First-principles data

| Crystal | Space group | Case | Method | Remark | Result | experiment |
|---|---|---|---|---|---|---|
| wurtzite boron phosphide | P6₃mc | +1% uniaxial strain along [0001] | PBEsol | - | Hill shear modulus 162.0 GPa; VRH-averaged elastic modulus E 365.6 GPa; single-crystal elastic constant C11 408.7 GPa; single-crystal elastic constant C12 61.04 GPa; single-crystal elastic constant C13 23.58 GPa | unstrained BP (F-43m): shear modulus 157 GPa (polycrystal, derived from nanoindentation modulus and X-ray bulk modulus), Young's modulus 324 GPa |
| MgCdB2O5 | Pc | - | r²SCAN | - | total magnetic moment per atom 0.0 Bohr magnetons per atom | - |
| tetragonal PbTiO3 | P4mm | - | PBEsol | doubtful | unit-cell edge length c 4.260 angstrom; shortest center-to-vertex distance in the O coordination polyhedron 1.763 angstrom | a = 3.902, c = 4.147 Å (tetragonal) |
| RuPtAgGa | F4̄3m | - | r²SCAN | - | atomic volume 15 Å^3/atom | - |
| NiBi₃ | Pnma | - | r2SCAN, from the Fermi surface | - | directionally averaged Drude plasma energy 3.13 eV | - |
| CaAl2C2 | P-3m1 | - | PBEsol | - | m_h* (harmonic average over directions) 0.462 m₀ | - |
| Ga₂HfBr₆ | P3̄1m | - | r2SCAN+rVV10 | - | theoretical density 4.51 g/cm^3; energy relative to competing phases 52 meV per atom; atomization energy per atom 3.50 eV/atom | - |
| ZrVSi | P4/nmm | neutral vanadium vacancy defect (Va_V), 24-atom cell | LDA | - | density of states within about 0.4 eV of the Fermi energy 0.701 states/eV per atom | - |
| NaLi₂Sb | Fm3̄m | - | r²SCAN | - | effective mass of electrons 0.29 m₀ | - |
| LaCu2 | P6/mmm | at 5 GPa | PBEsol | - | lowest Γ-point phonon frequency excluding acoustic modes (imaginary reported as negative) 126.4 1/cm | - |
| Ba₂TaO₃N | I4mm | - | DD-r2SCANH with spin-orbit coupling | - | calculated band gap 2.9 eV | - |
| aluminum (Al) | - | +1.6% biaxial strain in the (111) plane, other dimensions held | r²SCAN | - | phonon resistivity ρ_ph perpendicular to c at T = 300 K 2.374 micro-ohm cm; ρ_c (phonon-limited, 300 K) 2.473 micro-ohm cm; λ_e-ph 0.418; mean free path l_e of conduction electrons at 300 K 23.87 nm | unstrained Al (Fm-3m): electron–phonon coupling constant 0.38 (by McMillan's formula, inverted McMillan formula from Tc and the Debye temperature); unstrained Al (fcc, Fm-3m): resistivity 2.65 μΩ cm (300 K), resistivity 2.7 μΩ cm (298 K) |
| Ta₂Mo₃ | R3̄m | - | PET-OMat-S (machine-learned potential) | - | lowest Γ-point phonon frequency excluding acoustic modes (imaginary reported as negative) 147.6 1/cm | - |
| fluorite-type platinum dialuminide | Fm3̄m | +1.5% biaxial strain in the (110) plane | r²SCAN | - | electron-phonon resistivity at 300 K 7 micro-ohm cm | - |
| LuBiSe3 | P21/m | - | r2SCAN+rVV10 | - | total magnetic moment per atom 0.0 Bohr magnetons per atom | - |
| Na₂Sr₂Hg | P4/nmm | - | r²SCAN | - | median-to-maximum ratio of the plasma frequencies along the three principal axes 0.85 | - |
| Mn₂FeSi | Cmcm | - | r²SCAN | - | theoretical density 6.65 g/cm^3; atomization energy per atom 4.17 eV/atom; DOS at E_F 0.33 per eV per atom | - |
| LiTaS₃ | R3c | - | r²SCAN | - | hole effective mass in the heaviest direction 2.43 m₀; VB1–VB2 splitting at the VBM 0.00 eV; minimum energy separation to the next conduction band for states near the CBM 0.00 eV; smallest energy separation to the next band among states near the valence band maximum 0.00 eV; splitting between the spin-up and spin-down conduction band minima 0.00 eV; depth of the highest opposite-spin valence state below the valence band maximum 0.00 eV | - |
| Na₆Te₅ | R3̄m | - | r²SCAN | - | theoretical density 3.56 g/cm^3; energy relative to competing phases 39 meV per atom; atomization energy per atom 2.52 eV/atom | - |
| Cd₂UF₈ | I4̄2m | - | r2SCAN+U | - | atomic volume 15 Å^3/atom | - |
| Cd₂MgS₃ | I4̄m2 | - | PBEsol | without LO-TO splitting | maximum zone-center phonon frequency (no LO-TO splitting) 347 1/cm | - |
| NiMn₂Cl₆ | P2/m | - | r2SCAN+U+rVV10 | the magnetic order is undecided | largest site-resolved magnetic moment 4.47 Bohr magnetons; saturation magnetic polarisation J_s 0.49 T; magnetic energy difference ΔE = E_other − E_FM (lowest-energy other order) -25 meV per magnetic atom | - |
| SrVO₃F | Pnma | - | r²SCAN | - | ω_max(Γ) without LO-TO splitting 948 1/cm | - |
| rocksalt lead telluride | Fm3̄m | - | LDA | - | atomic volume 32 Å^3/atom | volume 33.90 Å³/atom (diffraction) |
| gamma-sodium ferrite | - | - | PBE+U | - | atomic volume 14 Å^3/atom | NaFeO2 (Pna21): volume 13.60 Å³/atom (diffraction) |
| Nb₂Rh₆B | P4/mmm | - | r²SCAN | - | atomic volume 14 Å^3/atom | - |
| Hf₂Mo₃Zn | R3̄m | - | anisotropic Eliashberg theory in r2SCAN | - | anisotropic Migdal–Eliashberg critical temperature T_c calculated with r²SCAN 8.2 K | - |
| B₈P₇N | P3m1 | - | HSE06@PBE | - | calculated band gap 1.5 eV | - |
| K2NiBr3Cl | Immm | double counting: following, kelvin: 600 | PBEsol+DMFT at 600 K | - | relative DMFT spectral weight of the magnetic ions at the poorer gap edge (taken as 0 for no gap or a gap set by a wide band) 54 % | - |
| IrAsI | P3̄m1 | - | r2SCAN+D4 | - | theoretical density 9.04 g/cm^3; energy relative to competing phases 148 meV per atom | - |
| ThCr2Si2-type PrNi₂As₂ | - | - | r²SCAN | - | atomic volume 17 Å^3/atom | - |
| A15 niobium-tin | Pm3̄n | - | PBEsol | doubtful | density of states within about 0.4 eV of the Fermi energy 1.064 states/eV per atom | - |